SevenNet-l3i5+D3(BJ) (machine-learned potential) predicts that stannite Cu$_{2}$HgSnSe$_{4}$ has a wavenumber of the lowest-lying optical phonon at the Brillouin zone centre (negative if imaginary) of 28.38 cm⁻¹. r²SCAN predicts that AlSnO(BO$_{3}$) in Pnma (at 600 kelvin) has a κ$_{L}$ along a in a single 100 nm grain of 2.5 W/(m K), a lattice contribution to the thermal conductivity along b within one grain of size 100 nm of 4.0 W/(m K) and a lattice thermal conductivity along the c axis within a single 100 nm grain of 2.5 W/(m K). r²SCAN predicts that Sc$_{5}$Mg$_{2}$Ag$_{2}$Zn in P4/mbm has an interband ε$_{2}$ at 0.5 eV of 72, an interband ε$_{2}$ at 0.75 eV of 43, an interband ε$_{2}$ at 1 eV of 40, an interband ε$_{2}$ at 1.25 eV of 28, an interband ε$_{2}$ at 1.5 eV of 21 and an interband ε$_{2}$ at 2 eV of 16. GGA-PBEsol gives Rb2AcBiS4 in P2/m (at 6 GPa) an ε$_{s}$ of 19.2. r²SCAN gives Hf2TiN in Immm a ΔH$_{f}$ of -1.02 eV per atom. r²SCAN+SOC predicts that p-type carriers in chalcopyrite lithium indium telluride has a Seebeck coefficient at 600 K and a carrier concentration of 1e+18 cm⁻³ of 594 uV/K, a Seebeck coefficient at 600 K and a carrier concentration of 1e+19 cm⁻³ of 397 uV/K, a Seebeck coefficient at 600 K and a carrier concentration of 1e+20 cm⁻³ of 213 uV/K and a Seebeck coefficient at 600 K and a carrier concentration of 1e+21 cm⁻³ of 78 uV/K. r²SCAN+rVV10 predicts that SmGaO3 in Pnma has a largest longitudinal-mode acousto-optic figure of merit of 0.62 10⁻¹⁵ s³/kg, a maximum Brillouin figure of merit n⁷p²/(ρv) of 6.0 10⁻⁹ m² s/kg, a dn_avg/dP of -1.02 10⁻³ per GPa and a largest stress-optical coefficient of 3.05 per TPa. HSE gives orthorhombic lanthanum gallate a calculated band gap E$_{g}$ of 5.45 eV. Measurements on it find a band gap of 4.4 eV. r²SCAN gives SrRuIrGe$_{2}$ in I$\bar{4}$m2 a density of electronic states at ε$_{F}$ of 0.43 per eV per atom. r²SCAN gives SrNi$_{2}$Cd in Pmma a V/N of 19.6 A^3/atom. r²SCAN+U predicts that double perovskite Tl$_{2}$NiMnO$_{6}$ has a V/N of 11.0 A^3/atom. HSE gives Pb3V2O8 in P21/c a high-frequency dielectric constant of 4.72, a refractive index of 2.17, a linear birefringence of 0.099, an optical reflectivity at photon energies below E$_{g}$ of 0.137 and an optical polarizability of 26.7 Å³ per formula unit. r²SCAN predicts that SrPd$_{3}$As$_{2}$ in C2/m has an interband ε$_{2}$ at 0.5 eV of 75, an interband ε$_{2}$ at 0.75 eV of 50, an interband ε$_{2}$ at 1 eV of 37, an interband ε$_{2}$ at 1.25 eV of 26, an interband ε$_{2}$ at 1.5 eV of 15 and an interband ε$_{2}$ at 2 eV of 9.0. r²SCAN+U+rVV10 gives Cs2KMn2Br7 in I4/mmm a magnetic moment of 0.00 μB/atom. r²SCAN predicts that α-beryllium hydride has a bulk modulus of 27 GPa. r²SCAN gives La$_{2}$Cu$_{3}$Al$_{5}$ in Ibam a density of electronic states at ε$_{F}$ of 0.44 per eV per atom.